Tl2Pb3ZrSe6 (space group C2/m) by r²SCAN+rVV10 → mean atomic volume 29 Å^3/atom
CuAlTe2 (space group Pna21) by DFT (r2SCAN) → mean atomic volume 27 Å^3/atom
Cd4PbTe5 (space group R-3m) by DFT (r2SCAN) → mean atomic volume 29 Å^3/atom
Sc2TeS2 (space group Immm) by HSE06+D3 → mean atomic volume 24 Å^3/atom
TaNbB3 (space group Amm2), +0.5% uniaxial strain along [010] by DFT-PBEsol → mean atomic volume 10 Å^3/atom
PbEu2SnTe4 (space group P4/mmm) by r²SCAN+rVV10 → mean atomic volume 34 Å^3/atom
Ti6ZrMoC4 (space group R3m) by hybrid DFT (HSE06) → mean atomic volume 13 Å^3/atom
Ti2Ta4C3Sb3 (space group C2/c) by DFT (r2SCAN) → mean atomic volume 16 Å^3/atom
FeNi2Se4 (space group C2/m), spins up-up-down by DFT-PBEsol → mean atomic volume 16 Å^3/atom
Zr2TiNb6 (space group Fmmm), at 6 GPa by hybrid DFT (HSE06) → mean atomic volume 18 Å^3/atom
PbBi2S4 (space group R-3m) by rev-vdW-DF2 → mean atomic volume 27 Å^3/atom [measured: PbBi2S4 (Pnma): volume 25.03 Å³/atom (diffraction)]
Cu3CdZn2O6 (space group P3m1) by MACE-MPA-0 (machine-learned potential) → mean atomic volume 13 Å^3/atom
LaFe4Si2 (space group P42/mnm) by DFT (r2SCAN) → mean atomic volume 15 Å^3/atom
ordered Hg0.8Zn0.2Se0.2Te0.8 (space group R3m), -1% uniaxial strain along [0001] by PET-OMat-S (machine-learned potential) → mean atomic volume 34 Å^3/atom
Hf2Se3 (space group Cc) by DFT (r2SCAN) → mean atomic volume 23 Å^3/atom
MoP (space group Pnma) by MS1 → mean atomic volume 14 Å^3/atom [measured: MoP (P-6m2): volume 14.35 Å³/atom (diffraction)]
A15 Nb3Au by hybrid DFT (HSE06) → mean atomic volume 18 Å^3/atom [measured: volume 17.66 Å³/atom (diffraction)]
C18H16 (space group P21/c) by r²SCAN+rVV10 → mean atomic volume 9 Å^3/atom [measured: volume 9.89 Å³/atom (300 K, diffraction)]
Li3Cu(CO3)(PO4) (space group P21/m) by r²SCAN+U → mean atomic volume 10 Å^3/atom
ZrAgAl (space group P-6m2), -0.75% uniaxial strain along [0001] by MACE-MPA-0 (machine-learned potential) → mean atomic volume 19 Å^3/atom
Ti3W3Ge2Si (space group P-62m) by rMS-RPBEl → mean atomic volume 15 Å^3/atom
Cs24Al2Si2Sb6P6Te (space group P-3) by DFT (r2SCAN) → mean atomic volume 45 Å^3/atom
LaTiNO2 (space group I212121), +1% biaxial strain in the (001) plane by DFT (r2SCAN) → mean atomic volume 12 Å^3/atom
Ba6IrP (space group P-31m) by r²SCAN+rVV10 → mean atomic volume 53 Å^3/atom
CaScCu2Si2 (space group P-3m1) by r²SCAN-L → mean atomic volume 18 Å^3/atom
RbSmSe2 (space group R-3m) by r²SCAN+rVV10 → mean atomic volume 31 Å^3/atom [measured: volume 31.26 Å³/atom (153 K, diffraction)]
ordered Ca2Sn0.5Ge0.5Te3 (space group C2/m) by DFT-PBEsol → mean atomic volume 30 Å^3/atom
AuAgCu2In (space group R3m) by DFT (r2SCAN) → mean atomic volume 16 Å^3/atom
CsZn4P3 (space group P4/mmm), -1.2% uniaxial strain along [001] by MACE-MPA-0 (machine-learned potential) → mean atomic volume 22 Å^3/atom [measured: unstrained CsZn4P3 (P4/mmm): volume 21.56 Å³/atom (200 K, diffraction)]
AuAg4Zn4 (space group I4/mmm) by DFT-PBEsol → mean atomic volume 15 Å^3/atom
Ba2Au3Zn (space group Imm2) by r²SCAN+rVV10 → mean atomic volume 27 Å^3/atom
V5Ru (space group Cmmm) by hybrid DFT (HSE06) → mean atomic volume 13 Å^3/atom